formula & space group & case & method & remark & result & measured \\
\hline
Hf₂ON₂(101) & I4/mmm & terminated by N over Hf, from the bulk band edges & r²SCAN & - & E_vac − E_VBM 5.22 eV & - \\
Ba₄CaCu₂Cr₄F₂₈ & C2 & - & r2SCAN+U & - & average Bader volume of Ba 23.5 Å3; average Bader volume of Ca 11.3 Å3; average Bader volume of Cu 9.3 Å3; average Bader volume of Cr 6.9 Å3; average Bader volume of F 13.8 Å3 & - \\
Rh₂CoAl & P4/mmm & - & r²SCAN & - & spectral reflectance R(λ) at 450 nm 60 %; spectral reflectance R(λ) at 550 nm 54 %; spectral reflectance R(λ) at 633 nm 55 %; spectral reflectance R(λ) at 650 nm 55 % & - \\
Ba₂₄Mn₇AlO₄₀ & I4̄m2 & - & r2SCAN+U & the magnetic order is undecided & maximum local magnetic moment 2.36 Bohr magnetons; magnetization 0.04 T; E(lowest non-FM order) − E(FM) -3 meV per magnetic atom & - \\
Cd₀.₆₈₇₅Mg₀.₃₁₂₅S₀.₆₂₅Te₀.₃₇₅/GaSb, (110) orientation, at the in-plane lattice constant of ZnTe & - & - & HSE06 with spin–orbit coupling & - & barrier height for holes going from the first layer to the second layer -1.433 eV; calculated band gap Eg of the first layer 1.678 eV; calculated band gap Eg of the second layer 0.618 eV & - \\
C10H9CuN3O6PV & P-1 & - & r2SCAN+rVV10 & - & bulk modulus B 18 GPa & - \\
HgGeSe(010) & P2₁/m & d_slab = 4.0 Å & HSE06+BSE & - & exciton binding energy (lowest direct state) 0.663 eV & - \\
Sr₃Zn₃Te₂O₁₂(110) & Ia3̄d & - & r2SCAN+rVV10 & - & specific surface energy 2.07 J m⁻² & - \\
TiSn₉O₂₀ & C2/m & Ti monovacancy (VTi) & r2SCAN with HSE06 band edges & - & no. of unpaired electrons for defect charge +3 1; no. of unpaired electrons for defect charge +1 1; no. of unpaired electrons for defect charge 0 0.00; no. of unpaired electrons for defect charge -3 1; no. of unpaired electrons for defect charge -4 0.00 & - \\
NbCoNiRh & Pmmm & - & r2SCAN with spin–orbit coupling & - & orbital magnetic moment of nickel with spins along the b axis 0.006 Bohr magnetons; orbital magnetic moment of rhodium with spins along the b axis 0.008 Bohr magnetons & - \\
La₂Pt₄AlSi₃ & C222 & Pb incorporated on the Si sublattice (PbSi) (4-fold site), substituted fraction x = 1/9 & MACE-MPA-0 (machine-learned potential) & - & substitutional energy 1.49 eV & - \\
Hg2STe & P-4m2 & +1% biaxial strain in the (001) plane & r²SCAN & - & lowest zone-centre optic mode frequency (negative when imaginary) 14.84 cm⁻¹ & - \\
monolayer BiOBr on Tl(0001) & - & - & r2SCAN+rVV10 & - & unrelaxed work of adhesion 0.347 J m⁻²; interface distance d 3.231 Å; WF of the contact 3.595 eV; change in vacuum level upon adsorption of the 2D material 0.701 eV & - \\
Ga2Se3 & Cm & - & HSE06 & - & V/N 28.3 A^3/atom & Ga2Se3 (Cc): volume = 24.56 Å³/atom (diffraction) \\
La₂Zn₂SbAsO₂ & P4mm & - & r²SCAN & - & V/N 20.2 A^3/atom & - \\
Ca₂LaAg & P4mm & - & r²SCAN & - & product of resistivity and electron mean free path along the least favourable axis 44.9 ×10⁻¹⁶ Ω m²; charge-current spin polarization Pj -3 % & - \\